{"compound": "SrMoF5", "space_group": "C2/c", "method": "r2SCAN+U", "modulus of elasticity in shear [GPa]": 22.5, "Young's modulus [GPa]": 60.7, "Poisson's ratio": 0.35, "ρ [g/cm^3]": 3.76, "bulk modulus B [GPa]": 66.9, "universal elastic anisotropy (AU)": 10}
{"compound": "ordered Sn0.5Si0.5O2", "space_group": "Cmcm", "method": "r²SCAN", "modulus of elasticity in shear [GPa]": 73, "Young's modulus [GPa]": 181}
{"compound": "Ni2RuIr", "space_group": "I-4m2", "method": "r²SCAN", "modulus of elasticity in shear [GPa]": 149, "Young's modulus [GPa]": 384, "Poisson's ratio": 0.29, "ρ [g/cm^3]": 14, "bulk modulus B [GPa]": 298, "universal elastic anisotropy (AU)": 0.73}
{"compound": "Ba2CuZn6Al", "space_group": "R-3m", "method": "r²SCAN", "modulus of elasticity in shear [GPa]": 26.4, "Young's modulus [GPa]": 68.3, "Poisson's ratio": 0.29, "ρ [g/cm^3]": 5.79, "bulk modulus B [GPa]": 54.6, "universal elastic anisotropy (AU)": 0.50}
{"compound": "Sr2SnGe2", "space_group": "P4/mbm", "method": "r²SCAN", "modulus of elasticity in shear [GPa]": 27.5, "Young's modulus [GPa]": 68.1, "Poisson's ratio": 0.24, "ρ [g/cm^3]": 5.25, "bulk modulus B [GPa]": 43.0, "universal elastic anisotropy (AU)": 0.74}
{"compound": "HfCu4Au", "space_group": "F-43m", "method": "r²SCAN", "modulus of elasticity in shear [GPa]": 78.2, "Young's modulus [GPa]": 204, "Poisson's ratio": 0.30, "ρ [g/cm^3]": 12.8, "bulk modulus B [GPa]": 174, "universal elastic anisotropy (AU)": 0.03}
{"compound": "LaPdGa2Al4", "space_group": "P4/mmm", "method": "r²SCAN", "modulus of elasticity in shear [GPa]": 59.2, "Young's modulus [GPa]": 147, "Poisson's ratio": 0.24, "ρ [g/cm^3]": 5.42, "bulk modulus B [GPa]": 95.7, "universal elastic anisotropy (AU)": 0.15}
{"compound": "Nb3V3Sn2", "space_group": "R32", "method": "r²SCAN", "modulus of elasticity in shear [GPa]": 50.8, "Young's modulus [GPa]": 137, "Poisson's ratio": 0.34, "ρ [g/cm^3]": 8.10, "bulk modulus B [GPa]": 146, "universal elastic anisotropy (AU)": 0.23}
{"compound": "Hf16Ta4TlC16Sb8", "space_group": "C2/m", "method": "r2SCAN+rVV10", "modulus of elasticity in shear [GPa]": 43, "Young's modulus [GPa]": 108}
{"compound": "La9Al3N2", "space_group": "P-3m1", "method": "r²SCAN", "modulus of elasticity in shear [GPa]": 31.6, "Young's modulus [GPa]": 77.8, "Poisson's ratio": 0.23, "ρ [g/cm^3]": 5.77, "bulk modulus B [GPa]": 48.5, "universal elastic anisotropy (AU)": 0.01}
{"compound": "Sc4NiRh2Pt", "space_group": "R-3m", "method": "r²SCAN", "modulus of elasticity in shear [GPa]": 47.2, "Young's modulus [GPa]": 127, "Poisson's ratio": 0.35, "ρ [g/cm^3]": 7.97, "bulk modulus B [GPa]": 140, "universal elastic anisotropy (AU)": 0.35}
{"compound": "Mn2AlB2", "space_group": "P4/mbm", "method": "r²SCAN", "modulus of elasticity in shear [GPa]": 195, "Young's modulus [GPa]": 461, "Poisson's ratio": 0.18, "ρ [g/cm^3]": 6.00, "bulk modulus B [GPa]": 242, "universal elastic anisotropy (AU)": 0.01, "experiment": "Mn2AlB2 (Cmmm): shear modulus 102 GPa (with 9 to 12 vol% of impurity phases, at 300 K, by resonant ultrasound spectroscopy, on a polycrystal), Young's modulus 243 GPa (with 9 to 12 vol% of impurity phases, at 300 K, by resonant ultrasound spectroscopy, on a polycrystal), Poisson's ratio 0.19 (polycrystal, 97.2% dense, 300 K)"}
{"compound": "B6S", "space_group": "R-3m", "method": "r2SCAN+rVV10", "modulus of elasticity in shear [GPa]": 153, "Young's modulus [GPa]": 364}
{"compound": "Ti2ReB2", "space_group": "P4/mbm", "method": "r²SCAN", "modulus of elasticity in shear [GPa]": 203.2, "Young's modulus [GPa]": 485}
{"compound": "Sc5Rh4In", "space_group": "P4/mmm", "method": "r²SCAN", "modulus of elasticity in shear [GPa]": 27.3, "Young's modulus [GPa]": 74.6, "Poisson's ratio": 0.37, "ρ [g/cm^3]": 7.04, "bulk modulus B [GPa]": 66.3, "universal elastic anisotropy (AU)": 30}
{"compound": "Na2Zr9O6N6", "space_group": "C2/m", "method": "r²SCAN", "modulus of elasticity in shear [GPa]": 74, "Young's modulus [GPa]": 185}
{"compound": "BaYCuSe3", "space_group": "Cmcm", "method": "r2SCAN+rVV10", "modulus of elasticity in shear [GPa]": 29.0, "Young's modulus [GPa]": 73.6, "Poisson's ratio": 0.27, "ρ [g/cm^3]": 5.73, "bulk modulus B [GPa]": 52.9, "universal elastic anisotropy (AU)": 1.0}
{"compound": "lutetium stannate (Lu2Sn2O7)", "space_group": "Fd-3m", "method": "r²SCAN", "modulus of elasticity in shear [GPa]": 105, "Young's modulus [GPa]": 267, "Poisson's ratio": 0.27, "ρ [g/cm^3]": 8.50, "bulk modulus B [GPa]": 192, "universal elastic anisotropy (AU)": 0.07}
{"compound": "Cu12Sb3AsS16", "space_group": "Amm2", "method": "r²SCAN", "modulus of elasticity in shear [GPa]": 31.1, "Young's modulus [GPa]": 82.4, "Poisson's ratio": 0.32, "ρ [g/cm^3]": 4.67, "bulk modulus B [GPa]": 77.7, "universal elastic anisotropy (AU)": 0.81}
{"compound": "PdGaAl4", "space_group": "I41/amd", "method": "r²SCAN", "modulus of elasticity in shear [GPa]": 52.3, "Young's modulus [GPa]": 134, "Poisson's ratio": 0.28, "ρ [g/cm^3]": 4.48, "bulk modulus B [GPa]": 99.8, "universal elastic anisotropy (AU)": 0.57}
{"compound": "Sr5In2Bi6", "space_group": "Pbam", "method": "r2SCAN+rVV10", "modulus of elasticity in shear [GPa]": 21.0, "Young's modulus [GPa]": 51.9, "Poisson's ratio": 0.24, "ρ [g/cm^3]": 6.94, "bulk modulus B [GPa]": 32.6, "universal elastic anisotropy (AU)": 0.08}
{"compound": "Ag2BeSnS4", "space_group": "I-4", "method": "r²SCAN", "modulus of elasticity in shear [GPa]": 20.1, "Young's modulus [GPa]": 54.7, "Poisson's ratio": 0.36, "ρ [g/cm^3]": 4.62, "bulk modulus B [GPa]": 65.9, "universal elastic anisotropy (AU)": 0.67}
{"compound": "SrRhCu2Ga4", "space_group": "R-3m", "method": "r²SCAN", "modulus of elasticity in shear [GPa]": 39.0, "Young's modulus [GPa]": 101, "Poisson's ratio": 0.29, "ρ [g/cm^3]": 6.97, "bulk modulus B [GPa]": 80.5, "universal elastic anisotropy (AU)": 2.2}
{"compound": "La4SnSe3", "space_group": "I4/mmm", "method": "r2SCAN+rVV10", "modulus of elasticity in shear [GPa]": 36.7, "Young's modulus [GPa]": 93.0, "Poisson's ratio": 0.27, "ρ [g/cm^3]": 6.30, "bulk modulus B [GPa]": 66.5, "universal elastic anisotropy (AU)": 2.0}